## rhombohedral Al1 B1 Pt3 (R3̄c, No. 167)
DFT (r2SCAN) results
density of states at the Fermi level: 0.14 per eV per atom

## rhombohedral C₁₂H₂₄INaO₆(112̄0) surface (R3̄, No. 148), terminated by a half layer of H₆C₂, with C beneath, from the bulk band edges
hybrid DFT (HSE06) results
surface electron affinity: -1.0 eV

## triclinic Au2 Ba1 S1 Se3 Si1 (P1, No. 1)
hybrid DFT (HSE06) results
computed band-gap energy: 1.4 eV

## rhombohedral ordered PbGe₀.₇₅Sn₀.₂₅ (R3m, No. 160)
hybrid DFT (HSE06) results
E_form: 0.2 eV atom⁻¹

## triclinic ordered Sn₀.₁Ge₀.₉ (P1̄, No. 2)
r²SCAN+rVV10 results
calculated density: 5.41 g/cc
signed distance to the hull of all other phases (positive above): 17 meV/atom
cohesive energy Ec: 3.98 eV atom⁻¹

## rhombohedral Rb4 S8 Sc1 Y3 (R3̄m, No. 166)
r²SCAN+rVV10 results
average Bader volume of Rb: 26.8 Å³
average Bader volume of Y: 14.5 Å³
average Bader volume of Sc: 10.7 Å³
average Bader volume of S: 32.3 Å³

## hexagonal Dy1 Pd1 Tl1 (P6̄2m, No. 189), compare: elements
DFT-PBEsol results
remark: 4f levels left out
PBEsol equilibrium volume: 21.38 Å³ per atom
PBEsol formation energy: -0.707 eV atom⁻¹
measured: volume 21.39 Å³/atom (diffraction)

## monoclinic Ir5 Li3 Ni1 Zn1(201̄) surface (Cm, No. 8), NM calculation
DFT-PBEsol results
surface energy per unit area: 1.9 J m⁻²

## tetragonal Ba1 Bi1 Ca1 (I4/mmm, No. 139)
r²SCAN+rVV10 results
electric field gradient Vzz at Ba: -0.58 ×10²¹ V/m²
electric field gradient asymmetry η at the barium nucleus: 0.00
modulus of the barium nuclear quadrupole coupling e²Qq/h: 3.31 MHz
Ba NQR frequency ν_NQR (highest line): 1.66 MHz
electric field gradient Vzz at Ca: -0.74 ×10²¹ V/m²
electric field gradient asymmetry η at the calcium nucleus: 0.25

## hexagonal LuPo (lutetium polonide) (P6₃/mmc, No. 194)
hybrid DFT (HSE06) results
K0: 54 GPa

## rhombohedral ordered Ba₀.₈Ca₀.₂Se (R3̄m, No. 166), evaluated at temperature T = 300 K
r²SCAN+rVV10 results
frequency at 50% cumulative lattice thermal conductivity: 54 cm⁻¹
frequency at 90% cumulative lattice thermal conductivity: 98 cm⁻¹

## monoclinic Au1 O13 P5 (Cc, No. 9), vacant Au site
the study of a defect (r²SCAN+rVV10, against HSE06's band edges) results
E_f(defect) at EF = (EV + EC)/2 for the most favorable chemical potentials: -0.85 eV

## tetragonal Be1 Cu1 P1 (P4/nmm, No. 129)
DFT (r2SCAN) results
NN Be–P separation: 2.22 Å
NN Cu–P separation: 2.39 Å

## hexagonal Ag3 In1 Zn3 (P6₃/m, No. 176)
HISS results
D(E) averaged from about 0.4 eV below to about 0.4 eV above EF: 0.208 states/eV per atom

## tetragonal Ce1 Ge2 Pd2 (I4/mmm, No. 139)
DFT (r2SCAN) results
electric field gradient Vzz at Pd: 1.92 ×10²¹ V/m²
electric field gradient asymmetry η at the palladium nucleus: 0.04
modulus of the palladium nuclear quadrupole coupling e²Qq/h: 30.6 MHz
Pd NQR frequency ν_NQR (highest line): 9.17 MHz
electric field gradient Vzz at Ge: 5.72 ×10²¹ V/m²
electric field gradient asymmetry η at the germanium nucleus: 0.02

## triclinic C₁₁H₉F₂N₅OS (P1̄, No. 2)
r²SCAN+rVV10 results
mean Bader charge on carbon atoms: 0.44 e
mean Bader charge on hydrogen atoms: 0.23 e
mean Bader charge on oxygen atoms: -1.21 e
mean Bader charge on nitrogen atoms: -0.88 e
mean Bader charge on sulfur atoms: 0.04 e
mean Bader charge on fluorine atoms: -0.69 e

## orthorhombic Rh1 Sc2 Y1 (Pnma, No. 62)
DFT (r2SCAN) results
μ0M: 0.071 T
spin polarization ratio at the Fermi level: -11 %

## P4/nmm AgLaOS(001) on a P4̄m2 InGaSb₂(001) [zincblende (100)] substrate
r²SCAN+rVV10 results
minimum interfacial distance: 2.49 Å

## tetragonal Cu1 O2 Rb5 Te1 (P4/mmm, No. 123)
DFT (r2SCAN) results
shear modulus (VRH average): 9.44 GPa
VRH Young's modulus: 24.81 GPa
elastic stiffness constant C11: 40.78 GPa
elastic stiffness constant C12: 9.04 GPa
elastic stiffness constant C13: 14.58 GPa

## triclinic Ba1 C3 Mg2 Y2 (P1, No. 1)
DFT (r2SCAN) results
net magnetization: 0.0 μB/atom

## tetragonal Be1 P2 Sn1 (I4̄2d, No. 122), evaluated at temperature T = 300 K
DFT (r2SCAN) results
50% quantile of the κL-weighted phonon frequency distribution for a 100 nm grain size: 81 cm⁻¹
90% quantile of the κL-weighted phonon frequency distribution for a 100 nm grain size: 255 cm⁻¹

## rhombohedral Cl6 Sr1 Th1 (R3̄, No. 148), shear strain of +2.25% between the [112̄0] and [0001] directions
r²SCAN+D4 results
softest optical mode frequency at q = 0 (negative if unstable): 49.14 cm⁻¹
one-third of the trace of the high-frequency dielectric tensor: 2.820
n_avg (long-wavelength limit, mean over directions): 1.679

## hexagonal ordered Sr₀.₅Ca₀.₅As (P6̄2m, No. 189), p-type carriers
r²SCAN+SOC results
remark: The undoped crystal's own electrons and holes change the coefficient by 10 μV/K or more up to 10¹⁸ per cm³ at 300 K, up to 10¹⁹ at 600 K and up to 10²⁰ at 900 K, and the second set's often at heavier doping and lower temperature too. Those values, of which some even have their sign reversed, hang on the gap, and on giving electrons and holes the same relaxation time. r2SCAN usually makes a gap too narrow. HSE06 gives these bands a gap of 0.57 eV
highest power factor normalised by the relaxation time at room temperature: 3.8 ×10¹⁰ W/(m K² s)
highest power factor normalised by the relaxation time at 600 K: 13 ×10¹⁰ W/(m K² s)
highest power factor normalised by the relaxation time at 900 K: 22 ×10¹⁰ W/(m K² s)

## ScP3O9 (Cc)
DFT (r2SCAN) results
electric field gradient Vzz at Sc: -1.04 ×10²¹ V/m²
electric field gradient asymmetry η at the scandium nucleus: 0.60
modulus of the scandium nuclear quadrupole coupling e²Qq/h: 5.52 MHz
Sc NQR frequency ν_NQR (highest line): 1.14 MHz